Simulation summary

Compound  Space group  experimental value  Method  Volume [Å³ per atom]
Gd2NbO5  C2/m  -  r2SCAN meta-GGA  14.1
S8O  Pca2_1  volume 23.66 Å³/atom (diffraction)  r2SCAN+rVV10  23.2
Ta2NbSnS8  Pmm2  -  r2SCAN+D3(BJ)  20.5
MnInCl2F  P4/mmm  -  r2SCAN+U  21.8
HfS2  R-3m  -  r2SCAN+D3(BJ)  22.7
Ca2RuGa  R3m  -  r2SCAN+rVV10  27.7